Simulation summary

Within PET-MAD-S 1.6 (machine-learned potential), ScCu2 (I4/mmm, tetragonal) is found to have an average volume per atom of 15 Å3/atom.

In6AlP5As2 (R3m) was studied in rVV10, where its average volume per atom equals 27 Å3/atom.

Cu3Sn (P63/mmc, hexagonal) was studied in r²SCAN, where its average volume per atom equals 14 Å3/atom. In the lab, Cu3Sn (Cmcm) shows a volume of 14.29 Å³/atom (293 K, diffraction).

Within r²SCAN, KNO3-III is found to have an average volume per atom of 15 Å3/atom. Measurements on it find a volume of 15.53 Å³/atom (298 K, diffraction).